Computed values

HSE06 + SOC predicts that mobile electrons in Y3Si6N11 (space group P4bm, No. 100) has a thermopower at 600 K for a doping level of 1e+18 cm⁻³ of -724 uV/K, a thermopower at 600 K for a doping level of 1e+19 cm⁻³ of -526 uV/K, a thermopower at 600 K for a doping level of 1e+20 cm⁻³ of -328 uV/K and a thermopower at 600 K for a doping level of 1e+21 cm⁻³ of -133 uV/K. r²SCAN+rVV10 predicts that the (001) surface plane of TiSrBaSe4 (space group P2_1/m, No. 11) (Ba-terminated, with Se beneath) has an azimuthally averaged tensile surface stress of 0.2 N/m. HSE predicts that the (010) surface plane of Pb4Rb2O7 (space group P-1, No. 2) (Rb2PbO2-terminated, with O beneath, from the bulk band edges) has a surface EA of 2.90 eV. r²SCAN gives Rh3BaGe2 (space group Imma, No. 74) a Ge 4p orbital occupancy per atom of 2.8 and an occupied Ge 4p band centre relative to EF of -3.65 eV. r²SCAN + SOC gives positive charge carriers (holes) in HfCu2Ba2Se5 (space group C2/m, No. 12) (remark: The undoped crystal's own electrons and holes change the coefficient by 10 μV/K or more up to 10¹⁸ per cm³ at 300 K, up to 10¹⁹ at 600 K and up to 10²⁰ at 900 K, and the second set's often at heavier doping and lower temperature too. Those values, of which some even have their sign reversed, hang on the gap, and on giving electrons and holes the same relaxation time. r2SCAN usually makes a gap too narrow. HSE06 gives these bands a gap of 0.67 eV) a thermopower at 900 K for a doping level of 1e+18 cm⁻³ of -66 uV/K, a thermopower at 900 K for a doping level of 1e+19 cm⁻³ of -28 uV/K, a thermopower at 900 K for a doping level of 1e+20 cm⁻³ of 188 uV/K and a thermopower at 900 K for a doping level of 1e+21 cm⁻³ of 126 uV/K. r²SCAN+rVV10 predicts that amorphous Ta0.62Nb0.24La0.14O2.36 (remark: a learned potential made the glass) has a vibrational specific heat (harmonic, T = 100 K) of 0.144 J/g·K, a vibrational specific heat (harmonic, T = 150 K) of 0.210 J/g·K, a vibrational specific heat (harmonic, T = 200 K) of 0.260 J/g·K, a vibrational specific heat (harmonic, T = 250 K) of 0.298 J/g·K, a vibrational specific heat (harmonic, T = 300 K) of 0.327 J/g·K and a vibrational specific heat (harmonic, T = 400 K) of 0.364 J/g·K. r²SCAN predicts that tetragonal lutetium pyrogermanate has a gravimetric heat capacity at constant volume (298 K) of 0.337 J/g·K. r²SCAN+rVV10 predicts that ZnLaSb (space group P3m1, No. 156) has a nearest-neighbour bond length d(Zn–Sb) of 2.70 Å and a nearest-neighbour bond length d(La–Zn) of 3.03 Å. r²SCAN+rVV10 predicts that I4/mmm NbGa3(101) on R3m Sb2TeSe2(0001) (remark: this method failed a lab check: work of separation) has a work of separation of 1.20 J m⁻². In the lab, NiSbS (P213) shows a volume of 17.41 Å³/atom (diffraction). r²SCAN predicts that NiSbS (space group Pmn21) has a volume per atom of 18.1 Å³ per atom. r²SCAN+rVV10 predicts that amorphous Ge16Te50S34 (remark: a learned potential made the glass; the alloy has partly unmixed; this method failed its lab check; its conductivities tend to be low) has a thermal conductivity (Allen-Feldman, 100 K) of 0.118 W/m·K, a thermal conductivity (Allen-Feldman, 150 K) of 0.126 W/m·K, a thermal conductivity (Allen-Feldman, 200 K) of 0.129 W/m·K, a thermal conductivity (Allen-Feldman, 250 K) of 0.131 W/m·K, a thermal conductivity (Allen-Feldman, 400 K) of 0.133 W/m·K and a thermal conductivity (Allen-Feldman, 500 K) of 0.134 W/m·K. r²SCAN predicts that a substitutional indium impurity at the tantalum site in TaLaBa2O6 (space group R-3, No. 148) (1 in 4) has a unit-cell parameter a of 6.167 Å, a cell length c of 14.84 Å, an average distance from the impurity site to the 6 nearest atoms of 2.124 Å and a relative variation of the volume per atom of 0.595 %. r²SCAN gives Pu3ThCs2O12 (space group C2/m, No. 12) a hole mass parallel to the c-axis of 9.2 mₑ and a hole effective mass along the b axis of 17 mₑ. r²SCANh predicts that Hf8Sn7O32C (space group Fmmm, No. 69) has a calculated band-gap energy of 3.55 eV. r²SCAN+rVV10 gives Ag3SbTe3 (space group R-3, No. 148) a B0 of 40 GPa. r²SCAN predicts that CsRuO6Cl (space group P2_1, No. 4) has a volume per atom of 19.9 Å³ per atom. HSE gives ordered Sn0.25Si0.25Ge0.5 (space group P3m1, No. 156) a mean density of states in a window of roughly ±0.4 eV centred on EF of 0.142 states/eV per atom. r²SCAN+rVV10 gives La6As3P2S (space group C2/m) a B0 of 77 GPa. r²SCAN predicts that Al3ZnGeN5 (space group C222_1, No. 20) has a volume per atom of 10.8 Å³ per atom. PET-OMat-S (machine-learned potential) predicts that SnMo2N (space group R3m, No. 160) (remark: without LO-TO splitting) has a highest phonon wavenumber at q = 0 (without LO–TO splitting) of 391 cm-1. r²SCAN with HSE06 band edges gives a substitutional lithium impurity at the cadmium site in ordered Cd0.2Zn0.8S (space group P3m1, No. 156) (site 1a at 0 0 0.21, in the growth that favours it most) (remark: further charges may be stable) a formation energy (charge +1, Fermi level at VBM) of 0.93 eV and a formation energy (charge -1, Fermi level at VBM) of 0.81 eV. r²SCAN+U+rVV10 gives the (001) surface plane of Cu2VO7As (space group P-1, No. 2) a surface energy γ of 0.82 J m⁻². r²SCAN + SOC gives positive charge carriers (holes) in double perovskite TaLa2LiO6 a peak relaxation-time-normalized power factor at 300 K of 19 ×10¹⁰ W/(m K² s), a peak relaxation-time-normalized power factor at 600 K of 18 ×10¹⁰ W/(m K² s) and a peak relaxation-time-normalized power factor at 900 K of 17 ×10¹⁰ W/(m K² s). CHGNet 0.3.0 (machine-learned potential) predicts that PtPd4Mn (space group C2/m, No. 12) (+1% biaxial strain in the (001) plane) has a volume per atom of 15.4 Å³ per atom. r²SCAN predicts that ZnSrSeO5 (space group C2/c, No. 15) (on the lattice of SrZnTeO5) has a calculated minimum direct energy gap of 0.831 eV. rev-vdW-DF2 gives gold(III) chloride (AuCl3) (space group P2_1/c, No. 14) a calculated band-gap energy of 1.02 eV. In experiments on Ba3B6O13H2 (Pc), the volume is 11.55 Å³/atom (298 K, diffraction). r²SCAN predicts that Ba3B6O13H2 (space group Pc, No. 7) has a volume per atom of 11.6 Å³ per atom. HSE gives MnCoAsO6 (space group C2/c, No. 15) a maximum magnitude of the atomic-sphere moment μ(Co) of 3.14 μB, a maximum magnitude of the atomic-sphere moment μ(Mn) of 2.56 μB and a maximum magnitude of the atomic-sphere moment μ(O) of 0.11 μB. r²SCAN+rVV10 gives La6As2P3S (space group C2/m) a La 5d contribution to N(EF) in states per eV per La atom of 0.30, a La 4f contribution to N(EF) in states per eV per La atom of 0.036, an As 4s contribution to N(EF) in states per eV per As atom of 0.001, an As 4p contribution to N(EF) in states per eV per As atom of 0.063, a P 3p contribution to N(EF) in states per eV per P atom of 0.051 and a S 3p contribution to N(EF) in states per eV per S atom of 0.031. r²SCAN+rVV10 predicts that Y2I2Cl (space group C2/m, No. 12) has an Y 4d orbital occupancy per atom of 1.9, an Y 4d-band center vs. VBM (occupied states) of -2.26 eV, an I 5p orbital occupancy per atom of 5.3, an I 5p-band center vs. VBM (occupied states) of -4.04 eV, a Cl 3p orbital occupancy per atom of 5.4 and a Cl 3p-band center vs. VBM (occupied states) of -5.82 eV. r²SCAN gives TaHf2C2 (space group C2/c, No. 15) an interband ε2 averaged over 800–2500 nm of 25. r²SCAN gives Rh12Y2Ge7 (space group P-6, No. 174) an enthalpy of formation of -0.75 eV/atom.